monoclinic Ca2GaGeN (space group P21/m, No. 11) | r2SCAN meta-GGA | elastic stiffness constant C44 34.7 GPa | elastic stiffness constant C55 38.9 GPa | elastic stiffness constant C66 47.4 GPa | elastic stiffness constant C15 8.1 GPa | elastic stiffness constant C25 4.9 GPa | elastic stiffness constant C35 12.4 GPa
cubic KBa4U3O12 (space group Im-3m, No. 229) | r²SCAN+U | electron DOS mass mde 12 m_e | Nc at 300 K 1.1e+21 cm⁻³ | energy difference from the first conduction band to the next with the same spin 0.00 eV | mh* (DOS) 45 m_e | Nv at 300 K 7.6e+21 cm⁻³ | ΔE to next VB (same spin) 0.00 eV
Aea2 Si2CN4(100) on Fm-3m Cu(110) | r²SCAN+rVV10 (remark: this method missed its lab check) | bulk static dielectric constant of the film material along the film normal 5.17 | optical dielectric constant of the film's bulk crystal along the film normal 2.85
monoclinic NaEuO2 (space group C2/c, No. 15) | r2SCAN meta-GGA | density of states at the Fermi level 0.057 per eV per atom
BaNb2O6 (space group C2221), holes | HSE06+SOC (remark: The holes are so heavy that they may hop rather than move in bands, which the calculation assumes) | peak τ-scaled power factor σS²/τ at 300 K 7.3 ×10¹⁰ W/(m K² s) | peak τ-scaled power factor σS²/τ at 600 K 9.4 ×10¹⁰ W/(m K² s) | peak τ-scaled power factor σS²/τ at 900 K 10 ×10¹⁰ W/(m K² s)
VO2 (space group P4/nmm) | HSE06 hybrid DFT | computed E_gap 3.2 eV [measured: VO2 (P21/c): band gap = 0.6 eV]
tetragonal Cr2NiRu (space group P4/mmm, No. 123) | r2SCAN meta-GGA | formation energy from the elements 0.1 eV per atom
cubic FrLiMoO4 (space group F-43m, No. 216) | r²SCAN+U | energy above hull (E_hull) 0.0 meV/atom | ρ 4.30 g/cc | formation energy with SOC -2.225 eV per atom
rhombohedral BaSrBiSbO6 (space group R3, No. 146), electrons | r²SCAN+SOC | peak τ-scaled power factor σS²/τ at 300 K 10 ×10¹⁰ W/(m K² s) | peak τ-scaled power factor σS²/τ at 600 K 31 ×10¹⁰ W/(m K² s) | peak τ-scaled power factor σS²/τ at 900 K 51 ×10¹⁰ W/(m K² s)
In31.4O59.5Sn3.2Zn5.9 glass | r²SCAN+rVV10 (remark: a learned potential made the glass; this method failed its lab check; its conductivities tend to be low) | vibrational thermal conductivity at 100 K in the Allen–Feldman model 0.460 W/(m K) | vibrational thermal conductivity at 150 K in the Allen–Feldman model 0.605 W/(m K) | vibrational thermal conductivity at 200 K in the Allen–Feldman model 0.706 W/(m K) | vibrational thermal conductivity at 250 K in the Allen–Feldman model 0.774 W/(m K) | vibrational thermal conductivity at 400 K in the Allen–Feldman model 0.875 W/(m K) | vibrational thermal conductivity at 500 K in the Allen–Feldman model 0.905 W/(m K)
MnF2 (space group Pbcn), at 300 K | r²SCAN+U | phonon thermal conductivity (κph) 4.2 W/(m K) | lattice thermal conductivity without isotope scattering 4.2 W/(m K) | lattice thermal conductivity at a grain size of 100 nm 3.5 W/(m K) | thermal diffusivity α (lattice only) 1.5 mm²/s | volumetric specific heat at constant volume 2.82 MJ/(m³ K) | heat-capacity-weighted anharmonic linewidth-to-frequency ratio in percent 3.4 [measured: MnF2 (P42/mnm): thermal conductivity = 7.7 W/(m K) (single crystal, along a, 300 K)]
monoclinic CuCo2Ni2 (space group C2/m, No. 12) | DFT (PBEsol) | volume 11 Å^3/atom
rhombohedral ZnInAsSe (space group R3m, No. 160) | HSE06, with r²SCAN's spin-orbit correction | computed energy gap of the cell's light-absorbing material 0.91 eV
rhombohedral Ba2PtNi(11-20) surface (space group R3m, No. 160), film 8.6 angstroms in thickness | MACE-MPA-0 (machine-learned potential) | surface energy per unit area 0.4 J/m2
orthorhombic VFeB3 (space group Cmcm, No. 63) | r2SCAN meta-GGA | per-atom electron population of the occupied V(3d) states 3.9 | vanadium 3d band centre (filled states only, Fermi level at zero) -3.31 eV | per-atom electron population of the occupied Fe(3d) states 6.8 | iron 3d band centre (filled states only, Fermi level at zero) -2.87 eV | per-atom electron population of the occupied B(2p) states 2.6 | boron 2p band centre (filled states only, Fermi level at zero) -5.98 eV
hexagonal Sc3ZnGa3Ge2 (space group P-62m, No. 189) | r2SCAN meta-GGA | ε2 at 0.5 eV excluding the intraband (Drude) term 26 | ε2 at 0.75 eV excluding the intraband (Drude) term 36 | ε2 at 1 eV excluding the intraband (Drude) term 33 | ε2 at 1.25 eV excluding the intraband (Drude) term 42 | ε2 at 1.5 eV excluding the intraband (Drude) term 41 | ε2 at 2 eV excluding the intraband (Drude) term 24
monoclinic K3La2YO6 (space group C2/m, No. 12) | r2SCAN meta-GGA | computed Eg^dir 4.30 eV
Ca2TeO5 (space group P21/c) | r²SCAN shifted to the HSE06 gap | static index of refraction (electronic only) 1.83 | clamped-ion dielectric permittivity ε(∞) 3.35 | n(589 nm) 1.86 | long-wavelength Δn 0.029 | birefringence value (Δn) at λ = 589 nm 0.029 | constringence 44
Si32.5B7.6O27N32.9 glass | r²SCAN+rVV10 (remark: a learned potential made the glass) | mass density 2.628 g/cc | Young's modulus E 158.388 GPa | mean cation coordination number 3.797 | bond length (mean) 1.657 Å | ΔEf -1.760 eV per atom
VPd2Cu (space group I4/mmm) | r2SCAN meta-GGA | magnetization M 0.0 μB per atom
beta-PbO2 (space group P42/mnm), Mg substituting for Pb, 12.5% Mg | HSE06 hybrid DFT | computed widest band gap in the vicinity of the Fermi level 0.387 eV | computed energy of the lowest unoccupied state relative to the highest occupied state 0.387 eV | net spin magnetic moment per cell 2 μ_B | highest spin magnetic moment among all atomic sites 0.869 μ_B [measured: undoped PbO2 (β, P42/mnm): optical gap = 1.7 eV]
Bi2Ir2O7 (space group Fd-3m), -1.5% biaxial strain in the (111) plane | r²SCAN-L | volume 13 Å^3/atom
Fe5Sn (space group P-3m1) | r2SCAN meta-GGA | nearest-neighbour Fe–Fe distance 2.43 Å | nearest-neighbour bond length d(Fe–Sn) 2.61 Å
orthorhombic BaSrSn2Sb (space group Imm2, No. 44) | r²SCAN+rVV10 | volume-normalised absorption cross-section of a small spherical particle in water over 400–700 nm 14 μm²/μm³ | volume-normalised absorption cross-section of a small spherical particle in water over 700–1350 nm 6.2 μm²/μm³
Ta2O5 (space group I-4) | HSE06 hybrid DFT | computed Eg^dir 4.51 eV | ρ 7.67 g/cc | signed distance to the hull of all other phases (positive above) -120 meV/atom [measured: Ta2O5 (Amm2): band gap = 4.0 eV (powder, diffuse reflectance); Ta2O5 (phase not stated): density = 8.2 g/cm³ (given as specific gravity)]
orthorhombic Co10NiPtAl4 (space group Imm2, No. 44), -4.5% [100] uniaxial strain | r2SCAN meta-GGA | computed E_gap 0.0 eV
triclinic Mg4TiN4 (space group P-1, No. 2) | r2SCAN meta-GGA | effective electron mass along a direction 21° from [010] 0.36 m_e | effective mass of electrons at an angle of 12° to the normal of the (100) plane 0.44 m_e | electron effective mass at 24° from c* 0.94 m_e
rhombohedral SrCa7Mn7TiO24 (space group R3m, No. 160) | r²SCAN+U shifted to the HSE06 gap | computed absorption onset relative to the band gap 0.60 eV | energy at which direct absorption first reaches 10 per micrometre 2.71 eV | absorption coefficient at 589 nm from direct transitions 0.0051 per μm | ideal PCE at 0.5 μm absorber thickness (direct transitions only) 8.8 %
In6IrO12 (space group R-3) | r2SCAN meta-GGA | K0 170 GPa
Ni2W(CN)8 (space group I4/mcm) | r2SCAN meta-GGA | per-atom electron population of the occupied Ni(3d) states 8.4 | centroid of the occupied Ni 3d PDOS (E_VBM = 0) -2.14 eV | per-atom electron population of the occupied W(5d) states 4.7 | centroid of the occupied W 5d PDOS (E_VBM = 0) -4.64 eV | per-atom electron population of the occupied C(2p) states 2.4 | centroid of the occupied C 2p PDOS (E_VBM = 0) -4.88 eV
tetragonal ordered Ta0.5Nb2.5Ir (space group P-4m2, No. 115) | DFT (PBEsol) | formation energy from the elements -0.4 eV per atom
cubic BeCu3O4 (space group P-43m, No. 215) | SevenNet-0 (machine-learned potential) (remark: without LO-TO splitting) | highest optical phonon frequency at Γ 631 1/cm